Calculated properties

Na2CdPb (F-43m, No. 216) by DFT (r2SCAN) -> magnetization M 0.00 μ_B/atom
SrPd3P (P4mm, No. 99) by DFT (r2SCAN) -> formation energy from the elements -0.84 eV per atom
lithium-doped ZnSe with a dopant concentration of 10^16 cm⁻³, annealed at 500 °C after growth at 780 °C, an anion share of 1 and a hydrogen partial pressure of 10^−1 bar by HSE (33% exact exchange) defect energies in mass action -> log10 of the free hole concentration p in cm⁻³ 16.10
Y4Sn3 (I-43d) by DFT (PBE) -> cell volume per atom 28.8 Å3/atom
GaSb (I-4m2), (100) surface, 10.9 Å film by DFT (PBEsol) -> WF 4.44 eV; vs experiment: GaSb (F-43m): work function = 4 eV (single crystal, (100) face, p-type)
In2AlP3 (I-4m2, No. 119) by DFT (LDA) -> cell volume per atom 23.1 Å3/atom
LiVO2 (Cmcm, No. 63) by r2SCAN+U -> max. atomic moment 1.47 Bohr magnetons, μ0M 0.00 T, magnetic energy difference ΔE = E_other − EFM (lowest-energy other order) -62 meV per magnetic atom
D022-TiGa3 (I4/mmm, No. 139) by DFT (PBEsol) -> product of resistivity and electron mean free path in the ab plane 13.78 10⁻¹⁶ Ω m², ρ × λ parallel to the c axis 15.18 10⁻¹⁶ Ω m²
Ba3CaLa8Se16 (P-4, No. 81) by r2SCAN, of the electrons alone, at long wavelengths -> optical anisotropy Δn 0.025, n 2.740
V2O5 (Pna21) by DFT (r2SCAN) -> cell volume per atom 14.6 Å3/atom; vs experiment: V2O5 (Pmmn): volume = 12.65 Å³/atom (diffraction)
KScSeS (R-3m, No. 166) by r2SCAN+rVV10, with polar phonons by Feynman's polaron -> m_pol* (large hole polaron) 1.197 m_e
PtS2 (P-3m1, No. 164), two-dimensional crystal, 3-layer-thick film by DFT (PBE) (remark: doubtful: it includes the strain energy of another functional's geometry) -> cleavage energy -0.16 J/m²